Calculated properties

compound & space group & case & experiment & method & remark & volume per atom [Å³/atom] \\
\hline
FeMg$_{2}$AsO$_{6}$ & R3 & - & - & r2SCAN+U & - & 9.8 \\
FeMn$_{2}$CoNi$_{8}$ intermetallic & P$\bar{3}$1m & - & - & hybrid DFT (HSE06) & - & 11.9 \\
AlMg$_{2}$NaSe$_{2}$S$_{2}$ & Fmm2 & - & - & vdW-DF2 & doubtful: it relaxed to a cell whose proportions differ from the given one's by over 8% & 25.7 \\
SiPS & Pbam & - & - & DFT (r2SCAN) & - & 21.0 \\
TiSr$_{2}$GeO$_{6}$ & Fm$\bar{3}$m & - & - & DFT (r2SCAN) & - & 11.4 \\
Ti2MoPd & P4/mmm & - & - & MACE-MPA-0 (machine-learned potential) & - & 15.9 \\
Ni$_{2}$Au$_{2}$In$_{3}$Sn intermetallic & Pmm2 & - & - & PET-OMat-S (machine-learned potential) & - & 19.2 \\
strontium lead sulfide SrPb$_{3}$S$_{4}$ & R$\bar{3}$m & +0.5% uniaxial strain along [1-100] & - & DFT (PBEsol) & - & 26.1 \\
Ag$_{2}$Te$_{2}$O$_{7}$ & Imma & - & - & DFT (r2SCAN) & - & 12.9 \\
RbNa2Bi & Pmmn & - & - & r2SCAN+rVV10 & - & 37.2 \\
yttrium nickel germanide Y$_{3}$Ni$_{2}$Ge$_{4}$ & C2/m & - & - & DFT (r2SCAN) & - & 18.8 \\
CuSO$_{4}$ & I$\bar{4}$ & - & CuSO4 (Pnma): volume = 11.36 Å³/atom (diffraction) & MACE-MPA-0 (machine-learned potential) & doubtful: it relaxed to a cell whose proportions differ from the given one's by over 8% & 14.4 \\
Mg3Se2Te & Imm2 & - & - & PET-MAD-S 1.6 (machine-learned potential) & - & 28.6 \\
ThSb3N & P21/m & - & - & r2SCAN+rVV10 & - & 25.9 \\
VCo intermetallic & Pm$\bar{3}$m & - & - & DFT (r2SCAN) & - & 12.1 \\
Mg$_{2}$Pd$_{3}$Cu$_{2}$ intermetallic & C2/m & - & - & DFT (r2SCAN) & - & 14.4 \\